Calculated properties

Formula  Space group  Case  lab value  Functional  Remark  Enthalpy of formation [eV atom⁻¹]
Zr3RhAl3Ge2 (zirconium rhodium aluminum germanide)  P-62m, no. 189  -  -  PET-OMat-S (machine-learned potential)  -  -0.76
Y6AsO12  R-3, no. 148  -  -  DFT (r2SCAN)  -  -3.31
Sr5Al2Si7 (strontium aluminum silicide)  C2/m, no. 12  -  -  DFT (r2SCAN)  -  -0.44
A15 V3Au  -  -  -  DFT-LDA  -  -0.09
HfSTe  R-3m  -  -  r2SCAN+D3(BJ)  -  -1.42
CsAgS (cesium silver sulfide)  P-6m2, no. 187  -  -  DFT (r2SCAN)  -  -0.79
CuRh2SSe3  Fd-3m  random alloy  -  DFT (r2SCAN)  -  -0.50
Ni5Si (nickel silicide)  Cmmm, no. 65  -  -  DFT (PBEsol)  -  -0.32
Zr2TeSe2  C2/c, no. 15  -  -  DFT (r2SCAN)  -  -1.34
C16 Zr2Ni  I4/mcm, no. 140  -  formation enthalpy = -93.5 kJ/mol (by direct synthesis calorimetry)  DFT (PBE)  -  -0.34
Sn5Ge2Si3  Imm2, no. 44  -  -  SCAN  doubtful: it includes the strain energy of another functional's geometry  0.14
intermetallic Hf3Rh  Fm-3m, no. 225  -  -  hybrid DFT (HSE06)  -  -0.14